According to HSE03, MgCdSeS (Pmm2) has a calculated min. direct gap of 1.744 eV.

According to PBEsol, Pb$_{2}$TiNbO$_{6}$ (P4/mmm) ((001) plane strained biaxially by +2%, remaining dimensions unchanged) has a lowest zone-center optical phonon frequency (negative if imaginary) of -56.81 cm⁻¹.

According to r2SCAN+rVV10, C$_{12}$H$_{19}$NOZn (P$\bar{1}$) has a formation energy from the elements of -0.17 eV/atom.

At the r2SCAN+D3(BJ) level, ordered TiNBr$_{0.5}$I$_{0.5}$ (Pmm2) shows a calculated E$_{gap}$ of 0.18 eV.

At the r2SCAN+rVV10 level, ScPSe2S2 (P-1) shows a band gap pressure coefficient of -152 meV/GPa, a calculated volume deformation potential of the band gap a$_{V}$ of 2.74 eV, a calculated direct-gap volume deformation potential a$_{V}$ of 3.31 eV and a B of 18.0 GPa.

According to HSE06, ordered In$_{0.5}$Ga$_{0.5}$Se$_{0.5}$S$_{0.5}$ (P$\bar{3}$m1) has a HSE06 energy gap of a single layer in vacuum of 2.75 eV.

At the HSE06 level, Li3Mn2Cl8 (C2/m) shows a calculated spin-resolved band gap (one channel) of 5.15 eV.

According to r2SCAN with HSE06 band edges, a film of Dy on CdSe(0001) (remark: this method failed a lab check: a barrier's change between two contacts on one III–V crystal; this method failed a lab check: a barrier's change between two nitrides or other such compounds on Si or Ge; 4f levels left out) has an n-type SBH of -0.71 eV and a p-type SBH of 2.12 eV.

According to r2SCAN, ScTi3 (P63/mmc) has a Curie-Weiss temperature θ$_{CW}$ of -30 K.

According to PBEsol+SOC, HfAg (P4/nmm) has a T$_{c}$ (μ* = 0.10) of 0.00 K and a T$_{c}$ (μ* = 0.16) of 0.00 K.

At the r2SCAN+rVV10 level, non-crystalline Ti$_{0.72}$Ta$_{0.28}$O$_{2.14}$ (remark: a learned potential made the glass) shows an amorphous limit of thermal conductivity (Cahill–Pohl) at 300 K of 1.0 W/(m·K), a Cahill-Pohl lower limit to the thermal conductivity at high T of 1.2 W/(m·K), a longitudinal sound velocity v$_{l}$ of 5.27 km/s and a v$_{T}$ of 2.80 km/s.

According to r2SCAN, Sc$_{2}$Fe$_{3}$Ga$_{4}$ (Fmmm) has a principal EFG component V$_{zz}$ at the Sc site of -1.62 ×10²¹ V/m², a Sc-site field-gradient asymmetry parameter of 0.21, an abs(C$_{Q}$) for Sc of 8.62 MHz, a highest Sc NQR frequency of 1.84 MHz, a principal EFG component V$_{zz}$ at the Ga site of -7.57 ×10²¹ V/m² and a Ga-site field-gradient asymmetry parameter of 0.60.

At the r2SCAN level, a (100)-oriented surface of Nb$_{6}$RuPd (Pm$\bar{3}$) (terminated by a half layer of Nb over Nb$_{2}$Pd) shows a work function Φ of 4.06 eV.

According to PBEsol+DMFT at 600 K with J = 0.44 eV and a fixed double counting, paramagnetic, Ta4Co8CuAl3 (Pm-3m) (j: 0.44, double counting: fixed, bands: pbesol, kelvin: 600) has a DMFT-calculated electronic gap of the paramagnet of 0.0 eV, a mass renormalisation factor within DMFT of 1.47, a γ per formula unit (DMFT) of 73.8 mJ/(mol K²), a largest long-lived local moment along one axis in paramagnetic DMFT of 0.30 μ_B and a largest single-axis instantaneous local moment from dynamical mean-field theory of 1.37 μ_B.

According to r2SCAN, MoCr$_{2}$Ga (P4$_{2}$/mmc) has a net magnetization of 0.00 μB per atom.

At the r2SCAN level, Ti$_{3}$ZnC (Pm$\bar{3}$m) shows an unscreened plasma energy ħω_pl of 3.5 eV, an rms Fermi velocity of 0.34 ×10⁶ m/s, a Fermi-level density of states g(E$_{F}$) summed over spin of 0.58 per eV per atom, a λ of 0.31, a transport e-ph coupling strength (λ$_{tr}$) of 0.36 and a phonon energy ħω where cumulative λ$_{tr}$(ω) reaches λ$_{tr}$/2 of 26 meV.

At the r2SCAN level, FeCo$_{2}$Ga$_{4}$ (I4/mmm) shows an ε$_{2}$^inter(3 eV) of 11 and an ε$_{2}$^inter(5 eV) of 13.

At the r2SCAN level, melilite-type Ca$_{2}$ZnSi$_{2}$O$_{7}$ shows an atomic volume of 12.7 Å3/atom. As measured, it has a volume of 12.80 Å³/atom (diffraction).

At the r2SCAN+rVV10 level, tetragonal AlInAs$_{2}$(001) [zincblende (100)]/cubic ZnSe(100), fit 2 (remark: not checked against measurements) shows a VBM of AlInAs$_{2}$ relative to ZnSe of 0.34 eV and a CBM of AlInAs$_{2}$ relative to ZnSe of -0.30 eV.

According to r2SCAN, Ti$_{5}$RhGa$_{6}$ (Immm) has an absorption cross section per particle volume (C$_{abs}$/V) for a small sphere immersed in water, 400 to 700 nm of 16 μm²/μm³ and an absorption cross section per particle volume (C$_{abs}$/V) for a small sphere immersed in water, 700 to 1350 nm of 5.0 μm²/μm³.

According to r2SCAN, a (012)-oriented surface of Ca$_{2}$NiSi$_{3}$ (Fmmm) (without spin polarization) has a work function Φ of 3.78 eV.

At the r2SCAN level, CsTlIn$_{2}$O$_{4}$ (I$\bar{4}$) shows an optical dielectric constant calculated with r2SCAN of 4.40.

According to GFN1-xTB (tight binding), GaAl$_{2}$As$_{3}$ (I$\bar{4}$m2) ((110) plane strained biaxially by +2.4%, remaining dimensions unchanged) has a strain-induced change in total energy of 10.40 meV atom⁻¹ and a ⟨σ$_{∥}$⟩ (tension positive) of 2.905 GPa.

At the r2SCAN level, NpPtSb (F-43m) shows an electron effective mass m$_{n}$* (density of states) of 0.055 m₀, a N$_{c}$ at 300 K of 3.2e+17 cm^-3, an energy distance to the next-lowest conduction band with the same spin orientation of 0.24 eV, an effective mass of holes of 0.37 m₀, a valence-band density-of-states effective mass of 0.81 m₀ and an effective density of states at the valence band edge at 300 K of 1.8e+19 cm^-3.

According to r2SCAN with HSE06 band edges, an O self-interstitial (O$_\text{i}$) in SrGa$_{2}$O$_{4}$ (P2$_{1}$) has a ZPL position for hole capture by a center of charge -1 of 2.82 eV.

At the r2SCAN level, CoCuAl3 (P3m1) shows a formation energy from the elements of -0.38 eV/atom.

According to r2SCAN, Mn5Co2Al (P4/nmm) has a crystallographic density D$_{x}$ of 6.73 g/cm^3, a formation energy with respect to competing phases of -3 meV atom⁻¹, an E$_{coh}$ of 3.90 eV/atom and a Fermi-level density of states of 0.35 per eV per atom.

At the r2SCAN shifted to the HSE06 gap level, LaPuCd$_{2}$As$_{2}$O$_{2}$ (P4mm) shows a calculated absorption edge offset above E$_{g}$ of 0.33 eV, an absorption threshold for vertical transitions at α = 10 μm⁻¹ of 2.63 eV, a direct absorption coefficient at 589 nm of 0.67 per μm and a η$_{max}$ of an ideal 0.5 μm thick solar cell (direct transitions only) of 21.8 %.

At the PBEsol level, TiRh3 (Pm-3m) (+1.5% uniaxial strain along [001]) shows a N(E) within ~0.2 eV of E$_{F}$ of 0.921 states/eV per atom, an average Fermi velocity of 4.069 10⁵ m/s, a strain-induced change in total energy of 2.495 meV atom⁻¹ and a uniaxial tensile stress (negative in compression) of 3.877 GPa.

According to r2SCAN+rVV10, NbNi2TeSe2 (P21/m) has a reflectance at 450 nm of 41 %, a reflectance at 550 nm of 42 %, a reflectance at 633 nm of 39 % and a reflectance at 650 nm of 39 %.

At the r2SCAN+rVV10 level, HfGeS3 (Pnma) (at 300 K) shows a κ-weighted median phonon group velocity for transport along the least conductive direction of 1.2 km/s and a median relaxation time of heat-carrying phonons along the lowest-κ direction of 40 ps.

At the r2SCAN+SOC level, KSb5S8 (Pc) shows a SOC-induced valence-band spin splitting of 4 meV and a spin splitting of the conduction band of 66 meV.